Task: estimate the DFT-HSE06 result for rubidium lutetium beryllium fluoride (RbLuBeF6) [P2_1/m, monoclinic].
Answer: calculated band gap E_g 9.8 eV

Task: estimate the HSEsol result for calcium silver indium telluride (Ca7Ag16InTe16) [P-3m1, trigonal].
Answer: calculated band gap E_g 0.0 eV

Task: estimate the DFT-HSE06 result for Ti2WAl2 [C2/m] (at 10 GPa).
Answer: calculated band gap E_g 0.0 eV

Q: What does DFT-HSE06 give for intermetallic Ca2Ag2Al [Immm, orthorhombic]?
A: The calculated band gap E_g is 0.0 eV.

When In2Te3 (α, F-43m) is measured, the band gap is 1.1 eV (298 K).
Q: What does DFT-HSE06 give for diindium tritelluride [P-3m1, trigonal]?
A: The calculated band gap E_g is 0.0 eV.

Task: estimate the DFT-r2SCAN result for Tl2FePu3O12 [C2/m].
Answer: calculated band gap E_g 0.8 eV

Q: What does DFT-HSE06 give for BaAu2Sn [R-3m]?
A: The calculated band gap E_g is 0.0 eV.

Q: What does DFT-HSE06 give for potassium silver chloride (KAgCl4) [C2/c, monoclinic]?
A: The calculated band gap E_g is 2.1 eV.

Task: estimate the DFT-r2SCAN result for Y2PSe [R-3m, rhombohedral].
Answer: calculated band gap E_g 0.0 eV

Task: estimate the r2SCAN+D4 result for Al2Ge2Te5 [P-3m1].
Answer: calculated band gap E_g 0.5 eV

Q: What does G0W0 with spin-orbit coupling give for BiAlTeCl4 [I-4, tetragonal]?
A: The calculated band gap E_g is 2.3 eV.

In experiments on SrIrO3 (Pnma), the band gap is 0 eV (a metal, no gap).
Q: What does DFT-HSE06 give for strontium iridium oxide (SrIrO3) [Pnma, orthorhombic]?
A: The calculated band gap E_g is 0.0 eV.

Task: estimate the HSEsol result for Ti2GaGe3 [Amm2] (+1.6% biaxial strain in the (001) plane).
Answer: calculated band gap E_g 0.0 eV

Task: estimate the DFT-HSE06 result for copper indium chromium oxide (Cu2InCrO4) [P-3m1, trigonal].
Answer: calculated band gap E_g 2.1 eV

Q: What does DFT-r2SCAN give for Y5C [R-3m]?
A: The calculated band gap E_g is 0.0 eV.

Q: What does r2SCAN+SOC give for intermetallic TiNb5NiPt [Pmm2, orthorhombic] (-1.5% biaxial strain parallel to (100))?
A: The calculated band gap E_g is 0.0 eV.

Q: What does DFT-HSE06 give for C3H6BrLiN2 [P2_1/c, monoclinic]?
A: The calculated band gap E_g is 5.8 eV.

Q: What does MGGAC give for beta-HfNBr [R-3m]?
A: The calculated band gap E_g is 2.3 eV.

Task: estimate the HISS result for intermetallic MgRuIn [Amm2, orthorhombic].
Answer: calculated band gap E_g 0.0 eV

Task: estimate the DFT-r2SCAN result for intermetallic Sc2ZrPd [P4/mmm, tetragonal] ((001)-plane biaxial strain: +1%, cell clamped out of plane).
Answer: calculated band gap E_g 0.0 eV

Q: What does HSE03 give for lead cadmium selenide (PbCd5Se6) [C2/m, monoclinic]?
A: The calculated band gap E_g is 0.5 eV.

Q: What does DFT-HSE06 give for BeCd4SeS4 [P1]?
A: The calculated band gap E_g is 2.4 eV.

Q: What does BEEF-vdW give for a Rb2TeBr4I2(101) slab [I4/m, tetragonal] (slab thickness = 19.1 Å)?
A: The calculated band gap E_g is 2.1 eV.

Task: estimate the DFT-PBEsol result for CsKGe2H6 [Pm] (on the lattice of RbKGe2H6).
Answer: calculated band gap E_g 2.1 eV